Calculated properties

RbMgInP2 (space group P-4m2) / PET-MAD-S 1.6 (machine-learned potential) / shear modulus (Hill average): 11.35 GPa / Young's modulus (Hill average): 30.15 GPa / elastic constant C11: 65.80 GPa / elastic constant C12: 12.67 GPa / elastic constant C13: 14.20 GPa / elastic constant C33: 50.90 GPa
MgCdBeS3 (space group P3m1) / PET-OMAD-S (machine-learned potential) / shear modulus (Hill average): 20.11 GPa / Young's modulus (Hill average): 54.59 GPa / elastic constant C11: 87.83 GPa / elastic constant C12: 44.67 GPa / elastic constant C13: 45.20 GPa / elastic constant C33: 142.3 GPa
trigonal La2Se2S (space group P-3m1, #164) / SevenNet-l3i5 (machine-learned potential) (remark: doubtful: it relaxed to a cell whose proportions differ from the given one's by over 8%) / shear modulus (Hill average): 11.47 GPa / Young's modulus (Hill average): 32.33 GPa / elastic constant C11: 76.08 GPa / elastic constant C12: 57.36 GPa / elastic constant C13: 50.20 GPa / elastic constant C33: 68.43 GPa
AuCu3-type LuPt3 / PET-OMAD-S (machine-learned potential) / shear modulus (Hill average): 84.58 GPa / Young's modulus (Hill average): 221.0 GPa / elastic constant C11: 263.5 GPa / elastic constant C12: 153.9 GPa / elastic constant C44: 113.2 GPa / Poisson's ratio (Hill average): 0.307
KCl (potassium chloride), at p = 4 GPa / PET-OMAD-S (machine-learned potential) / shear modulus (Hill average): 12.17 GPa / Young's modulus (Hill average): 32.91 GPa / elastic constant C11: 88.92 GPa / elastic constant C12: 11.03 GPa / elastic constant C44: 4.06 GPa / Poisson's ratio (Hill average): 0.352 [experiment: KCl (Fm-3m) at ambient pressure: Young's modulus 23 GPa (polycrystal, 298 K); KCl (NaCl type, Fm-3m) at ambient pressure: C12 7.1 GPa (single crystal, 298 K), C44 6.3 GPa (single crystal, 298 K); KCl (cubic, Fm-3m) at ambient pressure: shear modulus 10 GPa (polycrystal, 293 K); KCl (rock salt, Fm-3m) at ambient pressure: Poisson's ratio 0.278 (295 K, Hill average from single-crystal elastic constants, ultrasonic pulse); KCl (rock-salt, Fm-3m) at ambient pressure: C11 39.8 GPa (single crystal, 293 K)]
AgNiAl3 (space group P3m1) / PET-OMat-S (machine-learned potential) / shear modulus (Hill average): 63.29 GPa / Young's modulus (Hill average): 159.0 GPa / elastic constant C11: 190.3 GPa / elastic constant C12: 72.65 GPa / elastic constant C13: 58.04 GPa / elastic constant C33: 219.8 GPa
rock-salt lead sulfide, at p = 3 GPa / DFT (PBEsol) / shear modulus (Hill average): 35.14 GPa / Young's modulus (Hill average): 90.81 GPa / elastic constant C11: 182.1 GPa / elastic constant C12: 18.08 GPa / elastic constant C44: 18.28 GPa / Poisson's ratio (Hill average): 0.292 [experiment: PbS (Fm-3m) at ambient pressure: C44 24.8 GPa (300 K), Poisson's ratio 0.27 (295 K, Voigt-Reuss-Hill average of measured elastic constants); PbS (cubic, Fm-3m) at ambient pressure: shear modulus 33 GPa (polycrystal, 293 K, isotropic average from single-crystal data), C11 126 GPa (single crystal, 298 K), C12 29.8 GPa; PbS (galena, Fm-3m) at ambient pressure: Young's modulus 83.3 GPa]
SrPbTe2 (space group P4/mmm) / DFT (PBEsol) / shear modulus (Hill average): 21.16 GPa / Young's modulus (Hill average): 53.88 GPa / highest zone-centre vibration of the computed cell: 139.3 cm⁻¹ / Poisson's ratio (Hill average): 0.273 / longitudinal speed of sound in a polycrystal: 3.221 km/s / transverse speed of sound in a polycrystal: 1.800 km/s
cubic WRu2Al (space group Fm-3m, #225) / PET-MAD-S 1.6 (machine-learned potential) / shear modulus (Hill average): 83.10 GPa / Young's modulus (Hill average): 221.9 GPa / elastic constant C11: 311.4 GPa / elastic constant C12: 180.5 GPa / elastic constant C44: 97.49 GPa / Poisson's ratio (Hill average): 0.335
HfRuPdSi2 (space group I-4m2) / PET-OMAD-S (machine-learned potential) / shear modulus (Hill average): 92.21 GPa / Young's modulus (Hill average): 237.7 GPa / elastic constant C11: 274.3 GPa / elastic constant C12: 156.3 GPa / elastic constant C13: 121.9 GPa / elastic constant C33: 341.7 GPa
CsCl-type LuHg (space group Pm-3m, #221) / PET-OMAD-S (machine-learned potential) / shear modulus (Hill average): 28.50 GPa / Young's modulus (Hill average): 75.93 GPa / elastic constant C11: 100.6 GPa / elastic constant C12: 62.77 GPa / elastic constant C44: 37.54 GPa / Poisson's ratio (Hill average): 0.332
tetragonal Ti3HfCN3 (space group P4mm, #99) / SevenNet-0 (machine-learned potential) / shear modulus (Hill average): 142.0 GPa / Young's modulus (Hill average): 364.7 GPa / elastic constant C11: 484.1 GPa / elastic constant C12: 269.8 GPa / elastic constant C13: 124.8 GPa / elastic constant C33: 529.2 GPa
rhombohedral Al2NP (space group R-3m, #166) / PET-OMAD-S (machine-learned potential) / shear modulus (Hill average): 53.87 GPa / Young's modulus (Hill average): 145.1 GPa / elastic constant C11: 206.0 GPa / elastic constant C12: 159.6 GPa / elastic constant C13: 89.34 GPa / elastic constant C33: 336.1 GPa
chalcopyrite silver aluminum sulfide (space group I-42d, #122) / DFT (PBEsol) / shear modulus (Hill average): 21.17 GPa / Young's modulus (Hill average): 58.02 GPa / elastic constant C11: 95.50 GPa / elastic constant C12: 66.20 GPa / elastic constant C13: 65.10 GPa / elastic constant C33: 88.61 GPa
rhombohedral CdPtF6 (space group R-3, #148) / DFT (PBEsol) / shear modulus (Hill average): 15.33 GPa / Young's modulus (Hill average): 39.21 GPa / elastic constant C11: 43.17 GPa / elastic constant C12: 11.85 GPa / elastic constant C13: 28.78 GPa
NaNCO (space group R3m), +1.2% biaxial strain in the (0001) plane / DFT (PBEsol) / shear modulus (Hill average): 5.88 GPa / Young's modulus (Hill average): 16.34 GPa / elastic constant C11: 32.69 GPa / elastic constant C12: 11.57 GPa / elastic constant C13: 18.67 GPa
rock-salt sodium hydride / PET-OMAD-S (machine-learned potential) / shear modulus (Hill average): 18.23 GPa / Young's modulus (Hill average): 42.99 GPa / elastic constant C11: 45.46 GPa / elastic constant C12: 10.75 GPa / elastic constant C44: 18.84 GPa / highest zone-centre vibration of the computed cell: 833.9 cm⁻¹
monoclinic AlIn3N4 (space group Cm, #8) / DFT (PBEsol) / shear modulus (Hill average): 64.27 GPa / Young's modulus (Hill average): 168.5 GPa / highest zone-centre vibration of the computed cell: 631.4 cm⁻¹ / energy of mixing from InN and AlN in the P63mc structure: 61.63 meV/atom / Poisson's ratio (Hill average): 0.310 / Vickers hardness (empirical estimate): 9.705 GPa
tetragonal ZnHgSe2 (space group P-4m2, #115) / PET-OMAD-S (machine-learned potential) / shear modulus (Hill average): 20.67 GPa / Young's modulus (Hill average): 55.20 GPa / highest zone-centre vibration of the computed cell: 203.8 cm⁻¹ / energy of mixing from ZnSe and HgSe in the F-43m structure: 13.94 meV/atom / Poisson's ratio (Hill average): 0.335 / longitudinal speed of sound in a polycrystal: 3.467 km/s
wurtzite GaN (space group P63mc) / DFT (PBEsol) / shear modulus (Hill average): 106.9 GPa / Young's modulus (Hill average): 270.0 GPa / elastic constant C11: 345.0 GPa / elastic constant C12: 129.6 GPa / elastic constant C13: 93.98 GPa [experiment: shear modulus 121 GPa (hexagonal, Voigt average of measured single-crystal stiffnesses), Young's modulus 290 GPa, C11 374 GPa (wurtzite), C12 145 GPa (wurtzite), C13 106 GPa (wurtzite)]
monoclinic SnSi3O8 (space group C2, #5) / rigid-ion Morse (force field) / shear modulus (Hill average): 21.66 GPa / Young's modulus (Hill average): 37.70 GPa
rhombohedral ZnGeN2 (zinc germanium nitride) (space group R3m, #160) / DFT (PBEsol) / shear modulus (Hill average): 77.83 GPa / Young's modulus (Hill average): 201.4 GPa / elastic constant C11: 285.8 GPa / elastic constant C12: 120.7 GPa / elastic constant C13: 83.79 GPa / elastic constant C33: 317.9 GPa
cubic LaSc3P4 (space group Pm-3m, #221) / DFT (PBEsol) / shear modulus (Hill average): 55.82 GPa / Young's modulus (Hill average): 138.6 GPa / highest zone-centre vibration of the computed cell: 360.8 cm⁻¹ / energy of mixing from LaP and ScP in the Fm-3m structure: 155.9 meV/atom / Poisson's ratio (Hill average): 0.241 / longitudinal speed of sound in a polycrystal: 6.375 km/s
tetragonal Ca2ZnN2 (space group I4/mmm, #139) / DFT (PBEsol) / shear modulus (Hill average): 47.84 GPa / Young's modulus (Hill average): 121.4 GPa / elastic constant C11: 159.6 GPa / elastic constant C12: 35.33 GPa / elastic constant C13: 43.93 GPa / elastic constant C33: 238.4 GPa
rhombohedral Sn4S5Se3 (space group R3m, #160) / MACE-MPA-0 (machine-learned potential) / shear modulus (Hill average): 22.47 GPa / Young's modulus (Hill average): 55.41 GPa / elastic constant C11: 69.16 GPa / elastic constant C12: 20.65 GPa / elastic constant C13: 14.81 GPa / elastic constant C33: 72.14 GPa
alpha-magnesium antimonide, at p = 1 GPa / DFT (PBEsol) / shear modulus (Hill average): 20.34 GPa / Young's modulus (Hill average): 53.70 GPa / elastic constant C11: 81.82 GPa / elastic constant C12: 43.83 GPa / elastic constant C13: 27.14 GPa / elastic constant C33: 87.83 GPa [experiment: Mg3Sb2 (P-3m1) at ambient pressure: shear modulus 15.7 GPa (resonant ultrasound spectroscopy), Young's modulus 41 GPa (approximate value)]
hexagonal Nb3MoN4 (space group P-6m2, #187) / PET-OMat-S (machine-learned potential) / shear modulus (Hill average): 165.9 GPa / Young's modulus (Hill average): 424.4 GPa / elastic constant C11: 523.8 GPa / elastic constant C12: 229.8 GPa / elastic constant C13: 198.4 GPa / elastic constant C33: 579.2 GPa
cubic diamond (carbon), at p = 6 GPa / PET-OMAD-S (machine-learned potential) / shear modulus (Hill average): 481.3 GPa / Young's modulus (Hill average): 1063 GPa / elastic constant C11: 991.8 GPa / elastic constant C12: 176.4 GPa / elastic constant C44: 537.7 GPa / Poisson's ratio (Hill average): 0.105 [experiment: C (Fd-3m) at ambient pressure: C12 126.6 GPa (295 K, resonant ultrasound spectroscopy); C (cubic, Fd-3m) at ambient pressure: C44 577 GPa (single crystal); C (diamond, Fd-3m) at ambient pressure: shear modulus 535.7 GPa (298 K, isotropic average), Young's modulus 1000 GPa (type IIa), C11 1076 GPa (single crystal, 293 K, ultrasonic), Poisson's ratio 0.07 (CVD)]
monoclinic HgZn3S3Te (space group Cm, #8) / Stillinger-Weber (force field) / shear modulus (Hill average): 29.08 GPa / Young's modulus (Hill average): 78.36 GPa
2H-AgInO2 (space group P63/mmc) / DFT (PBEsol) / shear modulus (Hill average): 31.74 GPa / Young's modulus (Hill average): 87.72 GPa / elastic constant C11: 170.8 GPa / elastic constant C12: 72.53 GPa / elastic constant C13: 90.33 GPa
trigonal Y3Cu2Au (space group P-3m1, #164) / PET-OMAD-S (machine-learned potential) / shear modulus (Hill average): 32.78 GPa / Young's modulus (Hill average): 86.38 GPa / highest zone-centre vibration of the computed cell: 149.0 cm⁻¹ / energy of mixing from YCu and YAu in the Pm-3m structure: 2.901 meV/atom / Poisson's ratio (Hill average): 0.317 / longitudinal speed of sound in a polycrystal: 3.961 km/s
half-Heusler titanium nickel tin (space group F-43m, #216) / PET-OMAD-S (machine-learned potential) / shear modulus (Hill average): 68.73 GPa / Young's modulus (Hill average): 174.3 GPa / elastic constant C11: 229.2 GPa / elastic constant C12: 73.01 GPa / elastic constant C44: 63.09 GPa / highest zone-centre vibration of the computed cell: 263.0 cm⁻¹ [experiment: shear modulus 67.5 GPa (half-Heusler, isotropic polycrystal, printed as c44, RUS), Young's modulus 171.6 GPa]